First-principles data

monoclinic Na$_2$Sb$_4$O$_7$ [#15] was studied in DFT-r2SCAN, where its effective LO phonon energy ħω_LO equals 42 meV. orthorhombic Ag$_2$GeS$_3$ [#36] was studied in DFT-HSE06, where its calculated electronic band gap equals 1.70 eV. As measured, it has a band gap of 2.04 eV (powder, UV-vis diffuse reflectance). Within DFT-r2SCAN, orthorhombic V$_2$Cr$_2$Mn [#63] is found to have a number of 3d electrons per vanadium atom in filled states of 3.9, a centre of gravity of the occupied V 3d states with respect to the Fermi energy of -1.66 eV, a number of 3d electrons per chromium atom in filled states of 5.2, a centre of gravity of the occupied Cr 3d states with respect to the Fermi energy of -1.90 eV, a number of 3d electrons per manganese atom in filled states of 5.8 and a centre of gravity of the occupied Mn 3d states with respect to the Fermi energy of -2.47 eV. monoclinic Ni$_2$Au$_2$Zn$_3$ [#12] was studied in DFT-r2SCAN, where its electronic density of states at the Fermi level N(E$_F$) equals 0.45 per eV per atom.